r2SCAN+rVV10 gives Na2SiO2(OH)2·4H2O in #2 an electron mass (at 3° from c) of 0.52 m_e and an electron mass (across that direction) of 0.53 m_e.

r2SCAN+rVV10 predicts that Ag6BrCl5 in #156 has an electron mass (in the ab plane) of 0.27 m_e and an electron mass (along c) of 0.39 m_e.

r2SCAN+U+rVV10 gives Tl2AgVBr6 in P-1 an electron mass (at 19° from the normal to the bc plane) of 9.1 m_e and an electron mass (at 5° from [011]) of 23 m_e.

r2SCAN gives CuSbOSe in #39 an electron mass (along c) of 0.30 m_e, an electron mass (along b) of 0.33 m_e and an electron mass (along a) of 0.70 m_e.

r2SCAN+rVV10 gives Bi2Se3 in #11 an electron mass (along b) of 0.13 m_e, an electron mass (at 2° from the normal to the bc plane) of 0.21 m_e and an electron mass (at 2° from c) of 0.34 m_e. In the lab, Bi2Se3 (rhombohedral tetradymite type, R-3m) shows an electron mass of 0.19 m_e (in the basal plane, ARPES).

r2SCAN+U predicts that NaCeMoO4 in Imma has an electron mass (along b) of 20 m_e.

r2SCAN+rVV10 gives C19H14O2 in #2 an electron mass (at 8° from a) of 1.2 m_e, an electron mass (at 8° from the normal to the ac plane) of 2.2 m_e and an electron mass (at 2° from the normal to the ab plane) of 7.2 m_e.

r2SCAN predicts that KHg2InF8 in #2 has an electron mass (at 10° from [011]) of 0.46 m_e, an electron mass (at 31° from [1−11]) of 0.59 m_e and an electron mass (at 15° from [11−1]) of 0.62 m_e.

r2SCAN+rVV10 gives C8H5LiO4 in #14 an electron mass (at 24° from a) of 3.0 m_e, an electron mass (along b) of 4.7 m_e and an electron mass (at 7° from [10−1]) of 12 m_e.

r2SCAN+rVV10 gives Cs4InSbBr12 in #123 an electron mass (in the ab plane) of 0.54 m_e and an electron mass (along c) of 0.60 m_e.

r2SCAN+rVV10 gives C15H17F2NO in #2 an electron mass (along a) of 1.3 m_e and an electron mass (at 11° from b) of 27 m_e.

r2SCAN predicts that LiLa2AgO2S2 in #115 has an electron mass (in the ab plane) of 0.42 m_e and an electron mass (along c) of 0.61 m_e.

r2SCAN+U predicts that MgCo4O8 in #12 has an electron mass (along a) of 3.9 m_e and an electron mass (along b) of 4.5 m_e.

r2SCAN+rVV10 predicts that CsLiTeBr6 in #149 has an electron mass (in the ab plane) of 3.4 m_e and an electron mass (along c) of 2.6 m_e.

r2SCAN+U+rVV10 gives Rb2MnFeCl6 in Immm an electron mass (along a) of 2.3 m_e, an electron mass (along c) of 4.0 m_e and an electron mass (along b) of 6.0 m_e.

r2SCAN+rVV10 gives PuOCl2 in Immm an electron mass (along a) of 1.2 m_e and an electron mass (along b) of 16 m_e.

r2SCAN+rVV10 predicts that YBiSe3 in #11 has an electron mass (at 3° from [101]) of 0.43 m_e, an electron mass (along b) of 0.68 m_e and an electron mass (at 18° from [10−1]) of 5.8 m_e.

r2SCAN+rVV10 gives C3H10Br3NSn in P21 an electron mass (at 16° from c) of 0.69 m_e, an electron mass (at 16° from the normal to the bc plane) of 0.96 m_e and an electron mass (along b) of 0.97 m_e.

r2SCAN predicts that Yb3P6O6N8 in P-3 has an electron mass (in the ab plane) of 0.68 m_e and an electron mass (along c) of 0.59 m_e.

r2SCAN predicts that Li2Mo3S4 in #1 has an electron mass (at 20° from b) of 1.1 m_e, an electron mass (at 21° from a) of 1.1 m_e and an electron mass (at 22° from [111]) of 1.8 m_e.

r2SCAN+U predicts that TiNbO4 in I41md has an electron mass (in the ab plane) of 1.4 m_e and an electron mass (along c) of 3.4 m_e.

r2SCAN+rVV10 gives Na2InGaBr4 in #10 an electron mass (at 11° from [101]) of 0.46 m_e, an electron mass (at 14° from [10−1]) of 0.70 m_e and an electron mass (along b) of 0.71 m_e.

r2SCAN predicts that KCo5S8 in C2/m has an electron mass (at 24° from [101]) of 1.3 m_e, an electron mass (along b) of 2.1 m_e and an electron mass (at 17° from [10−1]) of 28 m_e.

r2SCAN+rVV10 predicts that Ga4GeSe7 in #7 has an electron mass (along a) of 0.20 m_e, an electron mass (along b) of 0.25 m_e and an electron mass (normal to the ab plane) of 0.94 m_e.